Experimental results

When SiC (α, hexagonal, P63mc, 12 atoms per cell, 300 K) is measured, the unit cell volume is 124.1 Å³.

Researchers measured Sr2LiBeB3O8 (P21/c, Z = 4, 293 K, diffraction) and found that its unit cell volume is 687.5 Å³.

When GdIO (P4/nmm, Z = 2) is measured, the unit cell volume is 144.7 Å³.

When LuTe (NaCl type, Fm-3m, Z = 4, 298 K) is measured, the unit cell volume is 211 Å³.

Researchers measured CeBiS2O (P4/nmm, 10 atoms per cell, single crystal, 293 K, single-crystal X-ray diffraction) and found that its unit cell volume is 219.2 Å³.

When NaYbS2 (R-3m, hexagonal axes, Z = 3, diffraction) is measured, the unit cell volume is 260.1 Å³.

When LiNiPO4 (Pnma, Z = 4, diffraction) is measured, the unit cell volume is 274.6 Å³.

When Na3Sr3GaAs4 (hexagonal, P63mc, Z = 2) is measured, the unit cell volume is 601.4 Å³.

Researchers measured Ni2Si (Pnma, 12 atoms per cell) and found that its unit cell volume is 131.9 Å³.

Researchers measured MnO2 (α, I4/m, 24 atoms per cell) and found that its unit cell volume is 274.5 Å³.

Researchers measured ZnH8C6N4Cl2 (P212121, 84 atoms per cell, 293 K, diffraction) and found that its unit cell volume is 1097 Å³.

When NaSnN (P63mc, Z = 2, 220 K, diffraction) is measured, the unit cell volume is 104.6 Å³.

When K2FeF5 (Pnma, 32 atoms per cell, 296 K, diffraction) is measured, the unit cell volume is 484.8 Å³.

When Sc7Br12C (R3, hexagonal axes, 60 atoms per cell, single crystal, X-ray diffraction) is measured, the unit cell volume is 1480 Å³.

When Ca6Al7O16 (I-43d, Z = 4, diffraction) is measured, the unit cell volume is 1715 Å³.

When BaFe2As2 (tetragonal ThCr2Si2-type, I4/mmm, 10 atoms per cell, powder, 297 K, X-ray diffraction) is measured, the unit cell volume is 204.4 Å³.

When AgMo3P2O14 (P21/m, 40 atoms per cell, diffraction) is measured, the unit cell volume is 512.3 Å³.

When VSi2 (C40, P6222, 9 atoms per cell) is measured, the unit cell volume is 115.7 Å³.

Researchers measured Tl2PdCl4 (P4/mmm, Z = 1, diffraction) and found that its unit cell volume is 219.7 Å³.

Researchers measured NH4H2PO4 (I (tetragonal), I-42d, 48 atoms per cell, 298 K) and found that its unit cell volume is 424.6 Å³.

Researchers measured Ba2MnUO6 (Fm-3m, 40 atoms per cell, experimental value quoted from Galasso) and found that its unit cell volume is 618.5 Å³.

Researchers measured NaH4AuBr4O2 (Pnma, 48 atoms per cell, 293 K, diffraction) and found that its unit cell volume is 910.1 Å³.

Researchers measured CdH6C6BrNO3 (P-1, Z = 2, 296 K, diffraction) and found that its unit cell volume is 442.4 Å³.

Researchers measured ZnHg(SCN)4 (I-4, 28 atoms per cell, X-ray diffraction) and found that its unit cell volume is 539 Å³.